{"compound": "trigonal Zr5Te6", "space_group": "P-3m1", "method": "r²SCAN+rVV10", "constant-volume heat capacity at 50 K [J/(mol K)]": 104, "constant-volume heat capacity at 100 K [J/(mol K)]": 200, "constant-volume heat capacity at 200 K [J/(mol K)]": 252, "constant-volume heat capacity at 298 K [J/(mol K)]": 264, "constant-volume heat capacity at 600 K [J/(mol K)]": 272, "constant-volume heat capacity at 1000 K [J/(mol K)]": 274}
{"compound": "Co2NiAl3", "space_group": "P4/mmm", "method": "DFT (r2SCAN)", "energy above the ground-state hull [meV/atom]": 5, "atomization energy per atom [eV per atom]": 4.73, "DOS at the Fermi level [per eV per atom]": 0.32, "bare linear specific-heat coefficient γ_b [mJ/(mol K²)]": 4.44, "calculated density [g/cc]": 6.17}
{"compound": "amorphous HfAlOx (Hf:Al = 66:34)", "method": "r²SCAN+rVV10", "remark": "a learned potential made the glass", "vibrational entropy at 300 K [k_B per atom]": 2.18, "energy of zero-point motion [meV/atom]": 74.6}
{"compound": "tetragonal Sc2Au2Bi", "space_group": "P4/mbm", "method": "DFT (r2SCAN)", "energy above the ground-state hull [meV/atom]": 157, "atomization energy per atom [eV per atom]": 4.14, "DOS at the Fermi level [per eV per atom]": 0.57, "bare linear specific-heat coefficient γ_b [mJ/(mol K²)]": 6.70, "calculated density [g/cc]": 10.73, "SOC-corrected formation energy [eV per atom]": -0.708}
{"compound": "rock-salt LaP", "space_group": "Fm-3m", "method": "DFT (r2SCAN)", "linear CTE α_avg (300 K) [×10⁻⁶ K⁻¹]": 9.298, "mean Gruneisen parameter ⟨γ⟩ (300 K)": 1.520, "constant-pressure heat capacity (Cp) at 300 K [J/(mol K)]": 47.66, "entropy at 298.15 K [J/(mol K)]": 67.30, "observed": "heat capacity 44.36 J/(mol K) (single crystal, 300 K, relaxation calorimetry)"}
{"compound": "rhombohedral LaSb5O12", "space_group": "R-3m", "method": "DFT (r2SCAN)", "lattice vibrational entropy at 50 K [J/(mol K)]": 25, "lattice vibrational entropy at 100 K [J/(mol K)]": 92, "lattice vibrational entropy at 200 K [J/(mol K)]": 236, "lattice vibrational entropy at 298 K [J/(mol K)]": 358, "lattice vibrational entropy at 600 K [J/(mol K)]": 626, "lattice vibrational entropy at 1000 K [J/(mol K)]": 844}
{"compound": "trigonal Pb2Bi2Se5", "space_group": "P-3m1", "method": "r²SCAN+rVV10", "constant-volume heat capacity at 50 K [J/(mol K)]": 127.8, "constant-volume heat capacity at 100 K [J/(mol K)]": 189.9, "constant-volume heat capacity at 200 K [J/(mol K)]": 215.1, "constant-volume heat capacity at 298 K [J/(mol K)]": 219.6, "constant-volume heat capacity at 600 K [J/(mol K)]": 223.2, "constant-volume heat capacity at 1000 K [J/(mol K)]": 224.1}
{"compound": "monoclinic Co2Rh2Ir3", "space_group": "C2/m", "method": "DFT (r2SCAN)", "energy above the ground-state hull [meV/atom]": 49, "atomization energy per atom [eV per atom]": 5.93, "DOS at the Fermi level [per eV per atom]": 1.00, "bare linear specific-heat coefficient γ_b [mJ/(mol K²)]": 16.52, "calculated density [g/cc]": 16.16, "SOC-corrected formation energy [eV per atom]": 0.016}
{"compound": "monoclinic Y2Pd2Ga3", "space_group": "C2/m", "method": "DFT (r2SCAN)", "energy above the ground-state hull [meV/atom]": 68, "atomization energy per atom [eV per atom]": 4.39, "DOS at the Fermi level [per eV per atom]": 0.49, "bare linear specific-heat coefficient γ_b [mJ/(mol K²)]": 8.05, "calculated density [g/cc]": 7.52}
{"compound": "monoclinic CaAu2Sb2", "space_group": "P21/m", "method": "r²SCAN+rVV10", "energy above the ground-state hull [meV/atom]": 62, "atomization energy per atom [eV per atom]": 3.59, "DOS at the Fermi level [per eV per atom]": 0.17, "bare linear specific-heat coefficient γ_b [mJ/(mol K²)]": 2.05, "calculated density [g/cc]": 9.05, "SOC-corrected formation energy [eV per atom]": -0.502}
{"compound": "RuIr", "space_group": "Pmma", "method": "PBEsol+DMFT", "electronic heat capacity coefficient [mJ/(mol K²)]": 4.512}
{"compound": "tetragonal LaCuBN", "space_group": "P4/nmm", "method": "DFT (PBEsol)", "frequency of the lowest Γ-point optical mode (negative values denote imaginary frequencies) [1/cm]": 113.4, "linear CTE α_avg (300 K) [×10⁻⁶ K⁻¹]": 10.16, "mean Gruneisen parameter ⟨γ⟩ (300 K)": 1.705, "constant-pressure heat capacity (Cp) at 300 K [J/(mol K)]": 84.40, "entropy at 298.15 K [J/(mol K)]": 97.68}
{"compound": "tetragonal La2ScZn3Ga4", "space_group": "P-4m2", "method": "DFT (r2SCAN)", "energy above the ground-state hull [meV/atom]": 75, "atomization energy per atom [eV per atom]": 3.34, "DOS at the Fermi level [per eV per atom]": 0.32, "bare linear specific-heat coefficient γ_b [mJ/(mol K²)]": 7.6, "calculated density [g/cc]": 6.41}
{"compound": "LiPd2", "space_group": "Fd-3m", "method": "PBEsol+DMFT", "electronic heat capacity coefficient [mJ/(mol K²)]": 3.816}
{"compound": "rhombohedral Y2MnRh3", "space_group": "R-3m", "method": "DFT (r2SCAN)", "energy above the ground-state hull [meV/atom]": 0.0, "atomization energy per atom [eV per atom]": 5.36, "DOS at the Fermi level [per eV per atom]": 0.52, "bare linear specific-heat coefficient γ_b [mJ/(mol K²)]": 7.38, "calculated density [g/cc]": 8.42}
{"compound": "LiRhZnSn", "space_group": "F-43m", "method": "DFT (r2SCAN)", "energy above the ground-state hull [meV/atom]": 12, "atomization energy per atom [eV per atom]": 3.39, "DOS at the Fermi level [per eV per atom]": 0.35, "bare linear specific-heat coefficient γ_b [mJ/(mol K²)]": 3.28, "calculated density [g/cc]": 8.06, "SOC-corrected formation energy [eV per atom]": -0.455}
{"compound": "monoclinic AgNiO2", "space_group": "C2/c", "method": "PBEsol+DMFT", "electronic heat capacity coefficient [mJ/(mol K²)]": 26.676}
{"compound": "tetragonal SrPdPtSn2", "space_group": "P4/nmm", "method": "DFT (r2SCAN)", "energy above the ground-state hull [meV/atom]": 34, "atomization energy per atom [eV per atom]": 4.40, "DOS at the Fermi level [per eV per atom]": 0.43, "bare linear specific-heat coefficient γ_b [mJ/(mol K²)]": 5.05, "calculated density [g/cc]": 8.95, "SOC-corrected formation energy [eV per atom]": -0.757}
{"compound": "LaCo2Al", "space_group": "R-3m", "method": "PBEsol+DMFT", "electronic heat capacity coefficient [mJ/(mol K²)]": 26.096}
{"compound": "monoclinic La4RhAsTe2", "space_group": "P2/m", "method": "r²SCAN+rVV10", "energy above the ground-state hull [meV/atom]": 64, "atomization energy per atom [eV per atom]": 5.40, "DOS at the Fermi level [per eV per atom]": 0.71, "bare linear specific-heat coefficient γ_b [mJ/(mol K²)]": 13.44, "calculated density [g/cc]": 6.60, "SOC-corrected formation energy [eV per atom]": -1.542}
{"compound": "monoclinic Ti8C2N3", "space_group": "C2/m", "system": "element: Ti", "method": "r²SCAN, harmonic", "ω_upper/ω_lower of the lowest phonon gap (r2SCAN, 1 if none)": 1.31, "zero-point energy (r2SCAN) [meV/atom]": 72.3, "harmonic vibrational entropy at 298 K from r2SCAN [J/(mol K)]": 204, "r2SCAN Ti-projected mean phonon frequency ⟨ω⟩ [1/cm]": 278, "Ti-sublattice mean force constant at the r2SCAN level [N/m]": 244, "RMS displacement of Ti along one axis at 0 K (r2SCAN) [Å]": 0.0378}
{"compound": "tetragonal Pd4Ni", "space_group": "I4/mmm", "system": "-1% uniaxial strain along [110]", "method": "PBEsol+DMFT", "electronic heat capacity coefficient [mJ/(mol K²)]": 43.660}
{"compound": "orthorhombic Sr4Ti4O11", "space_group": "Pmm2", "method": "PBEsol+DMFT", "electronic heat capacity coefficient [mJ/(mol K²)]": 27.55}
{"compound": "Cr5Ge3C", "space_group": "P63/mcm", "system": "-3.6% uniaxial strain along [0001], other dimensions held", "method": "PBEsol+DMFT", "electronic heat capacity coefficient [mJ/(mol K²)]": 38.925}